Ag2InGaTe2Se2 (11-1) surface [C2, #5], Te termination above Ga, from the bulk band edges by r2SCAN+rVV10 -> E_vac − E_CBM 4.8 eV
SrSi6N8(100) on TiO2(100) (P42/mnm) by r2SCAN+rVV10 with HSE06 band edges -> E_v(SrSi6N8) - E_v(TiO2) 1.24 eV, E_c(SrSi6N8) - E_c(TiO2) 2.30 eV
Li2Ni(CO3)2 [P21/c] by r2SCAN+U shifted to the HSE06 gap -> direct optical absorption onset E_onset at 1 μm⁻¹ 6.00 eV, computed offset of the absorption onset above the band gap 0.72 eV, direct optical absorption onset E_onset at 10 μm⁻¹ 6.12 eV, α_direct at λ = 589 nm 0.00 per μm, ideal solar cell efficiency for a 0.5 μm thick absorber with direct absorption only 0.0 %
Rb2LiCrI6 [P-3m1, #164] by PET-OMat-S (machine-learned potential) (remark: without LO-TO splitting) -> highest Γ-point phonon frequency 244 1/cm
clinopyroxene zinc metasilicate [C2/c, #15] by HSE -> computed min. direct gap 5.69 eV
K3ScNp2Te6 [C2/m, #12] by r2SCAN+rVV10 -> net magnetic moment μ 0.0 Bohr magnetons per atom
Nb2Ni2Pd [P4/mbm, #127] by r²SCAN -> 4d orbital population per Nb atom (occupied states) 4.3, centroid of the occupied Nb 4d PDOS (E_F = 0) -2.83 eV, 3d orbital population per Ni atom (occupied states) 8.7, centroid of the occupied Ni 3d PDOS (E_F = 0) -2.79 eV, 4d orbital population per Pd atom (occupied states) 9.2, centroid of the occupied Pd 4d PDOS (E_F = 0) -3.67 eV
NaCm(SeO4)2 [P-1] by r²SCAN -> hole effective mass at 17° from the c axis 7.0 mₑ, effective hole mass at 20 degrees from the direction perpendicular to the a–c plane 20 mₑ, hole eff. mass (10° from a) 43 mₑ
SrNiGa [P4/nmm, #129] by r²SCAN -> partial DOS of Sr 4d states at E_F per eV and Sr atom 0.61, partial DOS of Ni 3d states at E_F per eV and Ni atom 0.63, partial DOS of Ga 4s states at E_F per eV and Ga atom 0.038, partial DOS of Ga 4p states at E_F per eV and Ga atom 0.67
CeNbO4 [I41/a] by r2SCAN+U -> magnitude of C_Q(O) 0.885 MHz, highest nuclear quadrupole resonance frequency of oxygen 0.260 MHz
LiEuIrH6 [F-43m, #216] by r²SCAN -> formation enthalpy -0.6 eV atom⁻¹
Na2AgZn2TaO6 [C2/m, #12] by r²SCAN -> ρ 6.78 g/cm3, formation energy ΔE_cp relative to the most competing phases 107 meV atom⁻¹, E_coh per atom 4.65 eV atom⁻¹
Zr3O [P6322, #182], 300 K by r²SCAN (remark: metallic, and in good metals electrons carry most of the heat; the lattice part leaves out scattering by electrons, so may be too high) -> electronic contribution to the thermal conductivity at 300 K (Wiedemann–Franz law) 6.6 W m⁻¹ K⁻¹, a-axis lattice thermal conductivity of a single 100 nm grain 6.5 W m⁻¹ K⁻¹, grain-interior phonon thermal conductivity parallel to b at 100 nm grain size 6.5 W m⁻¹ K⁻¹, intragrain lattice thermal conductivity along c for a grain size of 100 nm 10 W m⁻¹ K⁻¹
Zr5BBi3 [P63/mcm] by r²SCAN -> density of states at the Fermi level with spin-orbit coupling 0.33 per eV per atom
Cu10Te4S13 [Cm, #8], substitutional fluorine impurity at the sulfur site (FS), 4b site (0.37, 0.37, 0.52), under growth conditions most favorable to the defect by r2SCAN with HSE06 band edges (remark: further charges may be stable) -> formation energy at the VBM for charge state +1 0.50 eV, formation energy at the VBM for charge state -1 1.81 eV
non-crystalline Hf0.82Sc0.13Mg0.05O1.89 by r2SCAN+rVV10 (remark: a learned potential made the glass) -> Cahill-Pohl minimum thermal conductivity at 300 K 0.95 W m⁻¹ K⁻¹, glass-limit thermal conductivity from Cahill's formula for T ≫ Θ_D 1.1 W m⁻¹ K⁻¹, longitudinal elastic wave speed 4.93 km s⁻¹, transverse sound speed c_T 2.60 km s⁻¹
Co13Al11 [P4/mmm, #123] by r²SCAN -> largest local moment 2.24 μB, magnetic polarization J 0.24 T, absolute spin polarisation at the Fermi level 4 %, min(E_non-FM) − E_FM 8 meV per magnetic atom
Ru3Al2Si3 [P-1, #2], substitutional nitrogen impurity at the silicon site (NSi), Wyckoff position 2i (0.27, 0.03, 0.52), at the chemical potential limit that most favours the defect by r2SCAN with HSE06 band edges (remark: further charges may be stable) -> formation energy (E_F = E_g/2) 4.54 eV
Ti7C3 [R-3m, #166] by r²SCAN -> V/N 14 Å^3/atom
hexagonal dipalladium silicide by HSE -> V/N 14 Å^3/atom [experiment: volume = 13.94 Å³/atom (diffraction)]
LaCuGe3 [P2/m, #10] by r²SCAN -> 4s orbital population per Ge atom (occupied states) 1.4, centroid of the occupied Ge 4s PDOS (E_F = 0) -8.85 eV, 4p orbital population per Ge atom (occupied states) 2.8, centroid of the occupied Ge 4p PDOS (E_F = 0) -3.33 eV
Ge(100) on Sr2ZnN2(001) by r2SCAN+rVV10 with HSE06 band edges -> E_v(Ge) - E_v(Sr2ZnN2) 1.51 eV, E_c(Ge) - E_c(Sr2ZnN2) 0.56 eV
molybdenum(IV) selenide [C2/m, #12], under 0.5 GPa pressure by r²SCAN -> computed band gap E_g 0.0 eV [experiment: MoSe2 (P63/mmc) at ambient pressure: band gap = 1.1 eV (indirect)]
CaBi3 [Pm-3m] by r2SCAN+rVV10 -> G-modulus 10 GPa, modulus of elasticity in tension 29 GPa
wurtzite zinc monosulfide [P63mc, #186], hydrogen interstitial (H_i), at the defect's most favorable μ limit by r2SCAN with HSE06 band edges -> formation energy (E_F = E_g/2) 2.12 eV
Cu2CdIn2Se5 [Cm], -1.6% biaxial strain in the (001) plane by GGA-PBEsol -> computed band gap E_g 0.0 eV
Ir3Si2 [P-3m1, #164] by vdW-DF3-opt1 -> V/N 14 Å^3/atom
La9Ru4In5 [I4/mmm] by r²SCAN -> real part of the relative permittivity at 633 nm 6.1, optical dielectric constant (imaginary part, 633 nm) 20
AgTiF5 [C2/c] by r²SCAN (remark: without LO-TO splitting) -> highest Γ-point phonon frequency 635 1/cm
LaRh6Sb4 (20-21) surface [P-6m2, #187] by RPBE -> energy of adsorption of CO (GGA-RPBE) -2.25 eV
3R-tantalum disulphide [R3m, #160], under uniaxial strain of -1% in the [1-100] direction by r2SCAN+D3(BJ) -> density of states N(E) averaged over approximately E_F ± 0.2 eV 0.738 states/eV per atom, Fermi-surface average of v_F 2.728 10⁵ m/s, E(ε) − E(0) 1.175 meV atom⁻¹, σ_uniaxial (tensile > 0) -1.869 GPa
Sr4PdBi2Sb2 [C2/m, #12] by HSE -> computed electronic band gap E_g with SOC included 0.00 eV